Q: What does r2SCAN meta-GGA give for orthorhombic ScLaMgO4 (space group Aem2) (using the MgLaLuO4 cell parameters)?
A: The average distance from each atom to its closest neighbor is 2.029 Å and the ⟨dNN⟩ (Sc site, 4-fold coordination) is 2.124 Å.

In the lab, RhKF6 (R-3) shows a = 7.406, c = 7.271 Å (single crystal, 158 K, single-crystal XRD).
Task: estimate the r2SCAN meta-GGA result for rhombohedral RhKF6 (space group R-3).
Answer: average distance from each atom to its closest neighbor 1.972 Å and lattice parameter c 15.43 Å

Q: What does r2SCAN meta-GGA give for orthorhombic RuRe3 (space group Imm2) (uniaxial ε_[001] = -3.6%, ε⊥ = 0)?
A: The average distance from each atom to its closest neighbor is 2.670 Å, the shortest Re nearest-neighbour distance is 2.667 Å and the longest Re–X distance (X = first-shell neighbor) is 2.739 Å.

Q: What does DFT (PBEsol) give for tetragonal Ni2TiCoN (space group P4/mmm) (using the CoPtNi2N cell parameters) (remark: doubtful)?
A: The average distance from each atom to its closest neighbor is 2.020 Å and the ⟨dNN⟩ (Ti site, 12-fold coordination) is 2.652 Å.

Q: What does HSE06+D3 give for orthorhombic CS2 (space group Cmce) (-2.4% biaxial strain in (001), no Poisson relaxation)?
A: The average distance from each atom to its closest neighbor is 1.542 Å, the shortest C nearest-neighbour distance is 1.542 Å and the longest C–X distance (X = first-shell neighbor) is 1.542 Å.

Task: estimate the r2SCAN meta-GGA result for trigonal Ga2BP3 (space group P3m1) (uniaxial ε_[0001] = +2.4%, ε⊥ = 0).
Answer: average distance from each atom to its closest neighbor 2.179 Å, shortest P nearest-neighbour distance 1.986 Å and longest P–X distance (X = first-shell neighbor) 2.396 Å

Q: What does DFT (PBEsol) give for Lu2NO (space group R-3m) (on the lattice of Sc2NO)?
A: The average distance from each atom to its closest neighbor is 2.214 Å and the ⟨dNN⟩ (Lu site, 6-fold coordination) is 2.224 Å.

Q: What does HSE06 hybrid DFT give for HgGa4As4S (space group R3m) (+2.4% biaxial strain in the (10-10) plane, other dimensions held)?
A: The average distance from each atom to its closest neighbor is 2.464 Å, the shortest Hg nearest-neighbour distance is 2.601 Å and the longest Hg–X distance (X = first-shell neighbor) is 2.656 Å.

Q: What does r2SCAN meta-GGA give for the (101) face of tetragonal Mn5VNb4 (space group P4/mmm) (thickness t = 8.8 Å)?
A: The average distance from each atom to its closest neighbor is 2.457 Å, the z_max − z_min of the slab's atomic positions is 8.057 Å and the shortest nearest-neighbor distance is 2.262 Å.

Task: estimate the DFT (PBEsol) result for trigonal ZnCdS2 (space group P3m1) (+2% biaxial strain in (0001), no Poisson relaxation).
Answer: average distance from each atom to its closest neighbor 2.410 Å, shortest S nearest-neighbour distance 2.336 Å and longest S–X distance (X = first-shell neighbor) 2.543 Å

Task: estimate the DFT (PBEsol) result for a free-standing 2D crystal of AmOBr.
Answer: average distance from each atom to its closest neighbor 2.577 Å, vertical height h between the lowest and highest atoms 5.645 Å, unit cell dimension a 3.860 Å and ⟨dNN⟩ (Br site, 13-fold coordination) 3.525 Å

Q: What does r2SCAN meta-GGA give for hexagonal GaSb (space group P63mc) (using the InSb cell parameters)?
A: The average distance from each atom to its closest neighbor is 2.834 Å and the ⟨dNN⟩ (Ga site, 4-fold coordination) is 2.839 Å.

Task: estimate the r2SCAN meta-GGA result for the (100) surface of CsPb2Cl5 (space group Immm) (6.5 Å film).
Answer: average distance from each atom to its closest neighbor 2.910 Å, z_max − z_min of the slab's atomic positions 6.058 Å and shortest nearest-neighbor distance 2.725 Å

Q: What does r2SCAN meta-GGA give for orthorhombic RhRu3 (space group Pmm2) (using the Ru3Co cell parameters)?
A: The average distance from each atom to its closest neighbor is 2.592 Å and the ⟨dNN⟩ (Rh site, 12-fold coordination) is 2.633 Å.

Task: estimate the DFT (PBEsol) result for the (100) surface of Mg2LaSnGe (space group I4mm) (6.6 Å film).
Answer: average distance from each atom to its closest neighbor 2.821 Å, z_max − z_min of the slab's atomic positions 4.819 Å and shortest nearest-neighbor distance 2.640 Å

Task: estimate the rev-vdW-DF2 result for monoclinic PdS2O5 (space group C2/c) (+2.4% biaxial strain in (010), no Poisson relaxation).
Answer: average distance from each atom to its closest neighbor 1.605 Å, shortest S nearest-neighbour distance 1.517 Å and longest S–X distance (X = first-shell neighbor) 1.702 Å

Task: estimate the r2SCAN meta-GGA result for the (10-10) face of hexagonal FeMn3Hf2 (space group P63/mmc) (thickness t = 12.5 Å).
Answer: average distance from each atom to its closest neighbor 2.667 Å, z_max − z_min of the slab's atomic positions 12.08 Å and shortest nearest-neighbor distance 2.520 Å

Q: What does r2SCAN+D3(BJ) give for monoclinic Bi6S2Te7 (space group C2/m) (-4.5% biaxial strain in (100), no Poisson relaxation)?
A: The average distance from each atom to its closest neighbor is 2.912 Å, the shortest Bi nearest-neighbour distance is 2.712 Å and the longest Bi–X distance (X = first-shell neighbor) is 3.238 Å.

Task: estimate the r2SCAN+D3(BJ) result for a free-standing 2D crystal of monoclinic ZrHf3S4Te4 (space group Pm) (2 ML).
Answer: average distance from each atom to its closest neighbor 2.644 Å, vertical height h between the lowest and highest atoms 10.52 Å and average spacing between neighboring layers 6.553 Å

Task: estimate the r2SCAN meta-GGA result for the (100) face of orthorhombic NbTiO4 (space group Pmma) (thickness t = 7.8 Å).
Answer: average distance from each atom to its closest neighbor 1.856 Å, z_max − z_min of the slab's atomic positions 6.407 Å and shortest nearest-neighbor distance 1.755 Å

Q: What does r2SCAN meta-GGA give for body-centered cubic Au (remark: doubtful)?
A: The average distance from each atom to its closest neighbor is 2.838 Å and the ⟨dNN⟩ (Au site, 8-fold coordination) is 2.838 Å.

Task: estimate the r2SCAN meta-GGA result for the (110) face of orthorhombic MoTa3Si2 (space group Fmm2) (thickness t = 6.5 Å).
Answer: average distance from each atom to its closest neighbor 2.564 Å, z_max − z_min of the slab's atomic positions 4.887 Å and shortest nearest-neighbor distance 2.469 Å

Q: What does r2SCAN meta-GGA give for hexagonal SnMg2 (space group P63/mmc) (using the Mg2Ga cell parameters)?
A: The average distance from each atom to its closest neighbor is 2.958 Å and the ⟨dNN⟩ (Sn site, 12-fold coordination) is 3.076 Å.

Task: estimate the r2SCAN meta-GGA result for CaCuZn2Se4 (space group I-42m) (+2.4% uniaxial strain along [110], other dimensions held).
Answer: average distance from each atom to its closest neighbor 2.494 Å, shortest Cu nearest-neighbour distance 2.427 Å and longest Cu–X distance (X = first-shell neighbor) 2.438 Å